Computed values

PBEsol predicts that TaRuNiCu in Pmmm (-1.6% biaxial strain in the (001) plane) has an average volume per atom of 13 Å^3/atom.

MS-B86bl gives AuTiZr in I4mm, no. 107 an average volume per atom of 19 Å^3/atom.

PBEsol predicts that antifluorite dipotassium monosulfide (+3% strain applied along the [111] axis) has an average volume per atom of 33 Å^3/atom. Measurements on unstrained K2S (Fm-3m) find a volume of 33.65 Å³/atom (diffraction).

revTPSS predicts that BaLaP2Pd2 in P-3m1, no. 164 has an average volume per atom of 22 Å^3/atom.